First-principles data

In the lab, CuRh2Se4 (Fd-3m) shows a Sommerfeld coefficient of 21.07 mJ/(mol K²) (at up to 6 K, from the heat capacity, on a polycrystal).
Q: What does r2SCAN give for selenospinel CuRh2Se4?
A: The energy above hull is 0.0 meV/atom, the cohesive energy is 4.04 eV/atom, the states at Fermi level is 0.75 per eV per atom, the unenhanced Sommerfeld coefficient is 12.46 mJ/(mol K²) and the density is 7.11 g/cm³.

Task: estimate the r2SCAN result for FeAl (space group P4/mmm).
Answer: vibrational entropy (50 K) 2.8 J/(mol K), vibrational entropy (100 K) 11.8 J/(mol K), vibrational entropy (200 K) 32.8 J/(mol K), vibrational entropy (298 K) 49.2 J/(mol K), vibrational entropy (600 K) 81.8 J/(mol K) and vibrational entropy (1000 K) 106.8 J/(mol K)

Q: What does r2SCAN give for Au6Ca2Ge (space group P-3m1)?
A: The energy above hull is 32 meV/atom, the cohesive energy is 3.72 eV/atom, the states at Fermi level is 0.32 per eV per atom, the unenhanced Sommerfeld coefficient is 6.84 mJ/(mol K²), the density is 12.01 g/cm³ and the formation energy with spin-orbit coupling is -0.537 eV/atom.

Q: What does r²SCAN+rVV10 give for ordered Ba0.5Sr0.5Te (space group R-3m)?
A: The isochoric heat capacity (50 K) is 29.6 J/(mol K), the isochoric heat capacity (100 K) is 43.2 J/(mol K), the isochoric heat capacity (200 K) is 48.0 J/(mol K), the isochoric heat capacity (298 K) is 49.0 J/(mol K), the isochoric heat capacity (600 K) is 49.6 J/(mol K) and the isochoric heat capacity (1000 K) is 49.8 J/(mol K).

Q: What does a learned potential, harmonic, at constant volume, without any electrons' part, on a structure that the potential relaxed and DFT didn't give for In4Te3 (space group Pnnm)?
A: The harmonic heat capacity at 298 K by a learned potential is 170.8 J/(mol K).

Task: estimate the r2SCAN result for Ta11Ru (space group Immm).
Answer: energy above hull 17 meV/atom, cohesive energy 7.92 eV/atom, states at Fermi level 0.98 per eV per atom, unenhanced Sommerfeld coefficient 27.7 mJ/(mol K²), density 16.46 g/cm³ and formation energy with spin-orbit coupling -0.105 eV/atom

Q: What does r²SCAN+U+rVV10 give for Na2MnI5 (space group Cm)?
A: The energy above hull is 124 meV/atom, the states at Fermi level is 0.19 per eV per atom, the unenhanced Sommerfeld coefficient is 3.60 mJ/(mol K²), the density is 4.08 g/cm³ and the formation energy with spin-orbit coupling is -0.921 eV/atom.

Q: What does r2SCAN give for Th(HSO4)2(SO4) (space group P-1)?
A: The isochoric heat capacity (50 K) is 59 J/(mol K), the isochoric heat capacity (100 K) is 126 J/(mol K), the isochoric heat capacity (200 K) is 209 J/(mol K), the isochoric heat capacity (298 K) is 265 J/(mol K), the isochoric heat capacity (600 K) is 362 J/(mol K) and the isochoric heat capacity (1000 K) is 407 J/(mol K).

Task: estimate the r2SCAN result for AuMoPd6 (space group P4/mmm).
Answer: energy above hull 0.0 meV/atom, cohesive energy 4.31 eV/atom, states at Fermi level 0.48 per eV per atom, unenhanced Sommerfeld coefficient 9.12 mJ/(mol K²), density 12.72 g/cm³ and formation energy with spin-orbit coupling -0.103 eV/atom

Q: What does r²SCAN+rVV10 give for melt-quenched amorphous Ge24Te76 (remark: a learned potential made the glass)?
A: The vibrational entropy at 300 K is 5.83 k_B per atom and the zero-point energy is 19.5 meV/atom.

Q: What does r²SCAN+rVV10 give for melt-quenched amorphous Ta0.62Si0.38O2.31 (remark: a learned potential made the glass)?
A: The vibrational entropy at 300 K is 2.19 k_B per atom and the zero-point energy is 83.2 meV/atom.

Q: What does r2SCAN give for Zr2MnFe3 (space group R-3m)?
A: The energy above hull is 5 meV/atom, the cohesive energy is 4.95 eV/atom, the states at Fermi level is 0.34 per eV per atom, the unenhanced Sommerfeld coefficient is 4.74 mJ/(mol K²) and the density is 7.41 g/cm³.

Task: estimate the r²SCAN+rVV10 result for BaEuCu2Sb2 (space group P-3m1).
Answer: energy above hull 0.0 meV/atom, cohesive energy 3.92 eV/atom, states at Fermi level 0.18 per eV per atom, unenhanced Sommerfeld coefficient 2.52 mJ/(mol K²), density 6.94 g/cm³ and formation energy with spin-orbit coupling -0.841 eV/atom

Q: What does r2SCAN give for Au6Ca3Zn5 (space group Pmmn)?
A: The energy above hull is 18 meV/atom, the cohesive energy is 2.99 eV/atom, the states at Fermi level is 0.38 per eV per atom, the unenhanced Sommerfeld coefficient is 12.6 mJ/(mol K²), the density is 9.99 g/cm³ and the formation energy with spin-orbit coupling is -0.567 eV/atom.

Task: estimate the r2SCAN result for Cu2Ga2Sc3 (space group Immm).
Answer: energy above hull 37 meV/atom, cohesive energy 4.14 eV/atom, states at Fermi level 0.56 per eV per atom, unenhanced Sommerfeld coefficient 9.31 mJ/(mol K²) and density 5.38 g/cm³

Q: What does r2SCAN give for K3O6Sb2Sc (space group P-3m1)?
A: The isochoric heat capacity (50 K) is 60 J/(mol K), the isochoric heat capacity (100 K) is 145 J/(mol K), the isochoric heat capacity (200 K) is 220 J/(mol K), the isochoric heat capacity (298 K) is 252 J/(mol K), the isochoric heat capacity (600 K) is 284 J/(mol K) and the isochoric heat capacity (1000 K) is 294 J/(mol K).